Simulation summary

In the lab, Bi2 O3 (alpha, monoclinic, P21/c) shows a bulk modulus of 85.4 GPa (powder, 300 K, high-pressure synchrotron XRD). r2SCAN+rVV10 gives Bi2 O3 in Pbcn, #60 a K of 38.2 GPa.